First-principles data

We ran a learned potential, harmonic, on a structure that the potential relaxed and DFT didn't on BaLaBiSeS₃ [Pnma] and found that its upper-to-lower edge frequency ratio of the lowest phonon band gap (machine-learning potential, 1 if no gap) is 1.13, its zero-point vibrational energy (ZPVE) from a machine-learning interatomic potential is 27.6 meV atom⁻¹ and its vibrational entropy at 298 K by a learned potential is 263.2 J/(mol K).

As measured, RbF (Fm-3m) at ambient pressure has a heat capacity of 50.5 J/(mol K) (298 K). As measured, RbF (NaCl structure, Fm-3m) at ambient pressure has a linear thermal expansion coefficient of 34 10⁻⁶/K (298 K, dilatometer). As measured, RbF (cubic, Fm-3m) at ambient pressure has a standard entropy of 75 J/(mol K) (298 K). As measured, RbF (rock salt, Fm-3m) at ambient pressure has a Grüneisen parameter of 1.427 (300 K, pulse ultrasonic). We ran PBEsol on rock-salt RbF (P = 3 GPa) and found that its direction-averaged CLTE at 300 K is 20.57 ppm/°C, its Grüneisen parameter at 300 K is 1.390, its C_p(300 K) is 48.76 J/(mol K) and its entropy at 298.15 K is 74.76 J/(mol K).

We ran PBEsol on ordered GaSb₀.₅P₀.₅ [P-4m2] and found that its direction-averaged CLTE at 300 K is 6.131 ppm/°C, its Grüneisen parameter at 300 K is 0.753, its C_p(300 K) is 46.18 J/(mol K) and its entropy at 298.15 K is 65.54 J/(mol K).

Experiment gives SrMoO4 (I41/a) a linear thermal expansion coefficient of 11.5 10⁻⁶/K (powder, 298 to 1273 K, high-temperature X-ray diffraction), a Grüneisen parameter of 0.995 (298 K, Hill average from single-crystal elastic constants, ultrasonic pulse), a heat capacity of 117.1 J/(mol K) (298 K) and a standard entropy of 136.6 J/(mol K) (298.15 K, low-temperature calorimetry). We ran PBEsol on scheelite-type SrMoO₄ [I4₁/a] and found that its lowest zone-center optical phonon frequency (negative if imaginary) is 90.33 cm-1, its direction-averaged CLTE at 300 K is 12.54 ppm/°C, its Grüneisen parameter at 300 K is 1.217, its C_p(300 K) is 116.70 J/(mol K) and its entropy at 298.15 K is 135.96 J/(mol K).

We ran PET-OMAD-S (machine-learned potential) on ScYAlN₃ [P3m1] and found that its lowest zone-center optical phonon frequency (negative if imaginary) is 142.0 cm-1, its direction-averaged CLTE at 300 K is 9.068 ppm/°C, its linear thermal expansion coefficient perpendicular to the c axis at 300 K is 10.10 ppm/°C, its α_c at 300 K is 6.997 ppm/°C, its Grüneisen parameter at 300 K is 1.875 and its C_p(300 K) is 116.82 J/(mol K).

Experimentally, Li2S (Fm-3m) has a standard entropy of 15 cal/(mol K) (298 K). We ran PBE on antifluorite Li₂S and found that its lowest zone-center optical phonon frequency (negative if imaginary) is 319.2 cm-1, its direction-averaged CLTE at 300 K is 23.55 ppm/°C, its Grüneisen parameter at 300 K is 1.274, its C_p(300 K) is 64.80 J/(mol K) and its entropy at 298.15 K is 60.84 J/(mol K).

We ran PET-OMAD-S (machine-learned potential) on ordered Mg₀.₅Cd₀.₅Se [R3m] and found that its lowest zone-center optical phonon frequency (negative if imaginary) is 38.24 cm-1, its direction-averaged CLTE at 300 K is 4.805 ppm/°C, its Grüneisen parameter at 300 K is 0.491, its C_p(300 K) is 47.30 J/(mol K) and its entropy at 298.15 K is 77.20 J/(mol K).

When D022 VAl₃ is calculated with PBEsol, the entropy at 298.15 K is 83.24 J/(mol K).

We ran PET-OMAD-S (machine-learned potential) on defect chalcopyrite HgGa₂Te₄ and found that its lowest zone-center optical phonon frequency (negative if imaginary) is 41.26 cm-1, its direction-averaged CLTE at 300 K is 8.956 ppm/°C, its Grüneisen parameter at 300 K is 0.598, its C_p(300 K) is 170.10 J/(mol K) and its entropy at 298.15 K is 319.69 J/(mol K).

As measured, TiB2 (P6/mmm) has a linear thermal expansion coefficient of 8.1 10⁻⁶/K (AlB2 type), a linear thermal expansion coefficient of 6.63 10⁻⁶/K (polycrystal, in the basal plane, 298 to 1023 K, high-temperature X-ray diffraction), a linear thermal expansion coefficient of 8.6 10⁻⁶/K (hexagonal, along c, 298 to 1273 K) and a heat capacity of 44.1 J/(mol K) (298 K). When hexagonal TiB₂ is calculated with PBEsol, the lowest zone-center optical phonon frequency (negative if imaginary) is 525.8 cm-1, the direction-averaged CLTE at 300 K is 4.649 ppm/°C, the linear thermal expansion coefficient perpendicular to the c axis at 300 K is 3.498 ppm/°C, the α_c at 300 K is 6.951 ppm/°C, the Grüneisen parameter at 300 K is 1.278 and the C_p(300 K) is 43.71 J/(mol K).

When ScAu₂ [I4/mmm] is calculated with PBEsol, the lowest zone-center optical phonon frequency (negative if imaginary) is 98.17 cm-1, the direction-averaged CLTE at 300 K is 11.79 ppm/°C, the linear thermal expansion coefficient perpendicular to the c axis at 300 K is 11.62 ppm/°C, the α_c at 300 K is 12.15 ppm/°C, the Grüneisen parameter at 300 K is 2.175 and the C_p(300 K) is 74.19 J/(mol K).

When KNbB₂O₆ [Cc] is calculated with PBEsol, harmonic, at constant volume, the isochoric heat capacity at T = 298 K from harmonic lattice dynamics (DFT-PBEsol) is 163 J/(mol K).

Experimentally, LaAgSb2 (P4/nmm) at ambient pressure has a linear thermal expansion coefficient of 15 10⁻⁶/K (single crystal, 300 K, capacitive dilatometry of Bud'ko et al.). We ran PBEsol on LaAgSb₂ [P4/nmm] (P = 2 GPa) and found that its lowest zone-center optical phonon frequency (negative if imaginary) is 57.36 cm-1, its direction-averaged CLTE at 300 K is 12.01 ppm/°C, its Grüneisen parameter at 300 K is 1.703, its C_p(300 K) is 99.84 J/(mol K) and its entropy at 298.15 K is 171.96 J/(mol K).

When ZnS (cubic, F-43m) at ambient pressure is measured, the standard entropy is 57.7 J/(mol K) (298 K). When ZnS (phase not stated) at ambient pressure is measured, the Grüneisen parameter is 0.75 (high-temperature value, thermal expansion) and the heat capacity is 11 cal/(mol K). When ZnS (wurtzite 2H, P63mc) at ambient pressure is measured, the linear thermal expansion coefficient is 6.2 10⁻⁶/K (298 K, average coefficient). We ran PBEsol on 2H-ZnS (P = 10 GPa) and found that its lowest zone-center optical phonon frequency (negative if imaginary) is 55.11 cm-1, its direction-averaged CLTE at 300 K is 1.680 ppm/°C, its linear thermal expansion coefficient perpendicular to the c axis at 300 K is 2.021 ppm/°C, its Grüneisen parameter at 300 K is 0.291, its C_p(300 K) is 43.60 J/(mol K) and its entropy at 298.15 K is 56.42 J/(mol K).

When Mn₂CuGa [P4/nmm] is calculated with PET-OMat, harmonic (on a structure that the potential relaxed and DFT didn't), the upper-to-lower edge frequency ratio of the lowest phonon band gap (machine-learning potential, 1 if no gap) is 1, the zero-point vibrational energy (ZPVE) from a machine-learning interatomic potential is 30.1 meV atom⁻¹, the vibrational entropy at 298 K by a learned potential is 133.2 J/(mol K) and the harmonic heat capacity at 298 K by a learned potential is 94.4 J/(mol K).

As measured, HfV2 (Laves phase, Fd-3m) has a Sommerfeld coefficient of 65.1 mJ/(mol K²). We ran PBEsol+DMFT at 600 K with a fixed double counting on HfV₂ [I4₁/amd] (double counting: fixed, kelvin: 600) and found that its relative DMFT spectral weight of the magnetic ions at the poorer gap edge (taken as 0 for no gap or a gap set by a wide band) is 0.0 % and its electronic heat capacity coefficient by DMFT is 21.3 mJ/(mol K²).

When ScMgPd [P-62m] is calculated with a learned potential, harmonic, at constant volume, on a structure that the potential relaxed and DFT didn't, the harmonic heat capacity at 298 K by a learned potential is 70.2 J/(mol K).

When Li₂PtSb [F-43m] is calculated with PBEsol, the lowest zone-center optical phonon frequency (negative if imaginary) is 121.2 cm-1, the direction-averaged CLTE at 300 K is 16.88 ppm/°C, the Grüneisen parameter at 300 K is 1.883, the C_p(300 K) is 92.64 J/(mol K) and the entropy at 298.15 K is 126.40 J/(mol K).

When Re (P63/mmc) is measured, the Grüneisen parameter is 2.44. When Re (hcp, P63/mmc) is measured, the linear thermal expansion coefficient is 6.7 10⁻⁶/K (293 K) and the heat capacity is 6.14 cal/(mol K). When Re (hexagonal close-packed, P63/mmc) is measured, the standard entropy is 8.887 cal/(mol K) (298.16 K). When fcc Re is calculated with PET-OMAD-S (machine-learned potential), the direction-averaged CLTE at 300 K is 8.155 ppm/°C, the Grüneisen parameter at 300 K is 3.270, the C_p(300 K) is 24.78 J/(mol K) and the entropy at 298.15 K is 39.06 J/(mol K).

When NdSbTe [P4/nmm] is calculated with PBEsol, harmonic, the top-to-bottom frequency ratio of the lowest-lying gap in the PBEsol phonon spectrum (1 when there is no gap) is 1, the zero-point vibrational energy calculated with PBEsol is 19.6 meV atom⁻¹ and the PBEsol vibrational entropy S_vib at 298 K is 129.6 J/(mol K).

When KCaAsO3 [P213] is calculated with a learned potential, quasi-harmonic to first order, at constant pressure, on a structure that the potential relaxed and DFT didn't, the C_p at 300 K (MLIP) is 125.4 J/(mol K).

In experiments on NaH (Fm-3m), the linear thermal expansion coefficient is 64 10⁻⁶/K (295 K, quoted from Handbook of Physical Quantities), the heat capacity is 36.39 J/(mol K) (298 K) and the standard entropy is 40.02 J/(mol K) (298 K). When rock-salt NaH is calculated with PBEsol (remark: doubtful), the direction-averaged CLTE at 300 K is 34.97 ppm/°C, the Grüneisen parameter at 300 K is 1.228, the C_p(300 K) is 35.58 J/(mol K) and the entropy at 298.15 K is 37.96 J/(mol K).

We ran r2SCAN, quasi-harmonic to first order, at constant pressure on ThGeO₄ [I4₁/amd] and found that its r2SCAN isobaric heat capacity at 300 K is 114.6 J/(mol K).

Measurements on NbB2 (P6/mmm) find a heat capacity of 49.41 J/(mol K) (298.16 K). When AlB2-type NbB₂ [P6/mmm] is calculated with PBEsol, quasi-harmonic to first order, at constant pressure, the molar heat capacity C_p at 300 K using the PBEsol functional is 50.1 J/(mol K).